DFT results

formula; space group; system; functional; remark; result; measured
orthorhombic AlIn₂Sc₃N₆; Pmm2; Ti_Sc center (site 2 of 3), 1 in 12; DFT-HSE06; doubtful: a missing or small moment may come from starting with too little spin, or none; "theoretical widest gap near the Fermi level 2.122 eV; net spin moment of the cell 0.000 μB; largest spin moment on one atom 0.001 μB"; -
YBiO2I2; P4mm; neutral I-on-Bi antisite, 24-atom cell; rVV10; -; "theoretical widest gap near the Fermi level 1.646 eV; theoretical gap between filled and empty levels 0.605 eV"; -
Ba2AuO2Cl; R-3m; neutral Au vacancy, 42-atom cell; B1WC; -; "theoretical widest gap near the Fermi level 3.087 eV; net spin moment of the cell 1 μB; largest spin moment on one atom 0.092 μB"; -
tetragonal GeO₂; -; W_Ge center, 1 in 16; DFT-HSE06; -; "theoretical widest gap near the Fermi level 1.747 eV; theoretical gap between filled and empty levels 0.889 eV; net spin moment of the cell 2 μB; largest spin moment on one atom 1.062 μB"; undoped GeO2 (rutile, P42/mnm): band gap 4.6 eV (single crystal, spectroscopic ellipsometry)